Calculated properties

Formula & Space group & System & Theory & Remark & Result & experimental value \\
\hline
potassium lanthanum sulfide (10$\bar{1}$4)/titanium dioxide (100) [P4$_2$/mnm] interface & - & - & r2SCAN+rVV10 with HSE06 band edges & - & valence band step from TiO$_2$ to KLaS$_2$ 1.47 eV; conduction band step from TiO$_2$ to KLaS$_2$ 1.54 eV & - \\
NaAl(PO4)F & C2/c & - & r2SCAN+rVV10 & - & formation energy from the elements -3.0 eV per atom & - \\
LiH$_2$AsO$_4$ (lithium dihydrogen arsenate) & Pna2$_1$, No. 33 & - & DFT-HSE06 & - & ε$_{inf}$ 2.34; real part of the refractive index 1.53; birefringence δ 0.028; below-bandgap Fresnel reflectance 0.044; electronic polarizability volume 6.65 Å³ per formula unit & - \\
Pd$_2$Ca$_3$P$_3$ & Cmcm, No. 63 & - & DFT-r2SCAN & - & optical absorption per unit volume of a small spherical particle in water between 400 and 700 nm 12 μm²/μm³; optical absorption per unit volume of a small spherical particle in water between 700 and 1350 nm 7.2 μm²/μm³ & - \\
alpha-copper indium diselenide & - & - & G₀W₀@r2SCAN & - & hot-electron lifetime at 2 eV (G0W0) 14.5 fs; G₀W₀ IMFP for 2 eV electrons 5.1 nm; G₀W₀ IMFP for 5 eV electrons 2.1 nm; hot-hole lifetime at 2 eV (G0W0) 7.0 fs; inelastic mean free path (IMFP) of 2 eV holes from G₀W₀ 0.44 nm & - \\
Sr2CoO2Cl2 & I4/mmm & - & r2SCAN+U & - & magnetic moment 0.0 μB per atom & - \\
ZrB12H12 & C2/c & - & DFT-HSE06 & - & computed smallest direct gap 1.44 eV & - \\
ordered MgIn$_{1.75}$Al$_{0.25}$ & P$\bar{3}$m1, No. 164 & - & DFT-r2SCAN & - & unscreened Drude plasma energy 7.37 eV; minimum unscreened ħω_p over polarizations 5.53 eV; energy of the lowest plasmon mode 11.46 eV; LSPR quality factor −ε′/ε″ (λ = 633 nm) 1.4; solar-weighted absorptance of an optically thick sample 16 %; daylight transmission at 10 nm thickness 12 % & - \\
CdBeSi$_2$P$_4$ & I$\bar{4}$, No. 82 & electron carriers & r2SCAN with spin–orbit coupling & - & Seebeck coefficient S at T = 900 K and doping concentration 1e+18 cm⁻³ -674 μV K⁻¹; Seebeck coefficient S at T = 900 K and doping concentration 1e+19 cm⁻³ -476 μV K⁻¹; Seebeck coefficient S at T = 900 K and doping concentration 1e+20 cm⁻³ -283 μV K⁻¹; Seebeck coefficient S at T = 900 K and doping concentration 1e+21 cm⁻³ -122 μV K⁻¹ & - \\
PtMgCa & P$\bar{6}$2m, No. 189 & - & DFT-r2SCAN & - & R at λ = 450 nm 50 %; R at λ = 550 nm 68 %; R at λ = 633 nm 65 %; R at λ = 650 nm 65 % & - \\
Ga$_2$CoFe & P4/mmm, No. 123 & - & DFT-r2SCAN & metallic, and in good metals electrons carry most of the heat & K/μ 1.93; longitudinal wave velocity 5.39 km s⁻¹; transverse acoustic velocity 2.98 km s⁻¹; Debye-averaged speed of sound 3.32 km s⁻¹; characteristic Debye temperature Θ 429 K; minimum phonon thermal conductivity 1.2 W m⁻¹ K⁻¹ & - \\
V$_2$HfPbO$_8$ & P$\bar{3}$m1, No. 164 & - & r2SCAN shifted to the HSE06 gap & - & long-wavelength refractive index 2.03; ε$_{inf}$ 4.12; RI at 589 nm 2.09; long-wavelength birefringence 0.092; birefringence Δn at 589 nm 0.089; Abbe's number 25 & - \\
AlAg$_6$F$_{12}$ & R$\bar{3}$, No. 148 & - & DFT-r2SCAN & may be too low, without LO-TO splitting & maximum phonon wavenumber 571 cm^-1 & - \\
ZrInLiSe$_3$ & P2$_1$/m, No. 11 & - & DFT-PBEsol & - & average volume per atom 24 Å3/atom & - \\
Sn$_2$CoZr$_2$ & C2/m, No. 12 & - & DFT-r2SCAN & - & C46 -3.2 GPa & - \\
Sc$_6$PSe$_5$ & C2/m, No. 12 & - & DFT-r2SCAN & - & minimum Sc–P interatomic distance 2.52 angstrom; minimum Sc–Se interatomic distance 2.72 angstrom & - \\
KAsF$_6$ (potassium hexafluoroarsenate) & R$\bar{3}$m, No. 166 & (11$\bar{2}$0) slab, 15.0 Å film & HISS & - & surface ionization energy 12.3 eV & - \\
VSnO$_4$ & Cmmm, No. 65 & - & r2SCAN+U and HSE06 & - & wavenumber of the most intense infrared band 342 cm^-1; integrated intensity of the strongest infrared absorption band 2677 km/mol; total IR intensity 8829 km/mol; highest LO frequency of the IR-active modes 854 cm^-1 & - \\
MgSc4Ti11N17 & P1 & wavelength: 633, thickness: 10 & r2SCAN, for the best-conducting or the mean polarisation & above a zero of ε1 at 1.73 eV that is too damped to count & first plasmon energy E$_p$ (best-conducting or mean polarisation) 12.33 eV & - \\
CaGe2O5 & P-1 & - & DFT-PBEsol & - & average volume per atom 11 Å3/atom & volume = 11.35 Å³/atom (diffraction) \\
Au$_2$Pt$_5$La$_4$ & P2/m, No. 10 & - & DFT-r2SCAN & - & real part ε$_1$ of the complex permittivity for 633 nm light 1.6; imaginary part of the relative permittivity at 633 nm 10 & - \\
SnCdS$_2$ & C2/m, No. 12 & - & CHGNet 0.3.0 (machine-learned potential) & - & lowest Γ-point phonon frequency excluding acoustic modes (imaginary reported as negative) -96.07 cm^-1 & - \\
Ga$_2$Fe$_2$Ge & P$\bar{3}$m1, No. 164 & - & r2SCAN+rVV10 & not the ground state & density of states within about 0.2 eV of the Fermi energy 0.520 states/eV per atom; spin polarization near E$_F$ -39.42 %; largest local spin magnetic moment μ$_{spin}$ 2.341 μ_B & - \\
InSe (indium monoselenide) & C2/m, No. 12 & -0.5% biaxial strain in the (100) plane & optPBE-vdW & doubtful & electron effective mass 0.20 m_e & unstrained InSe (phase not stated): electron mass = 0.143 m_e \\
Al$_2$RhRu$_2$Ta & P4mm, No. 99 & neutral Al-site vacancy (next to 5 Al, 4 Rh, 4 Ru and 1 Ta), 48-atom cell, from the pure elements & GAM & doubtful: it includes the strain energy of another functional's geometry & ΔE$_f$ 4.3 eV & - \\
PbZr2O2 & I4/mmm & - & DFT-r2SCAN & - & electronic DOS at the Fermi energy 0.48 per eV per atom & - \\
Hf$_2$NaN$_3$ & P$\bar{3}$m1, No. 164 & - & PET-MAD-S 1.6 (machine-learned potential) & without LO-TO splitting & maximum zone-center phonon frequency (no LO-TO splitting) 628 cm^-1 & - \\
NiSr$_2$O$_4$(100) & Fd$\bar{3}$m, No. 227 & top layer a half layer of Sr, then 2 O & DFT-r2SCAN & - & work function 4.6 eV & - \\
GeIrTe4 & C2/m & - & r2SCAN+rVV10 & - & number of electrons in occupied 4s states per Ge atom 1.6; mean energy of the filled germanium 4s states measured from the Fermi level -8.57 eV; number of electrons in occupied 4p states per Ge atom 2.5; number of electrons in occupied 5d states per Ir atom 8.1; mean energy of the filled iridium 5d states measured from the Fermi level -3.02 eV; number of electrons in occupied 5s states per Te atom 1.8 & - \\
Mo$_2$TaZr & Fm$\bar{3}$m, No. 225 & - & SCAN+rVV10 & - & average volume per atom 17 Å3/atom & - \\
Ba4Zr3O10 & I4/mmm & (001) surface, ending in O over Ba & DFT-r2SCAN & - & scalar surface stress ½ Tr f (positive if tensile) 1.3 N/m & - \\
Ti$_2$CrAl$_2$CuS$_8$ & Cm, No. 8 & - & DFT-r2SCAN & may be too low, without LO-TO splitting & maximum phonon wavenumber 454 cm^-1 & - \\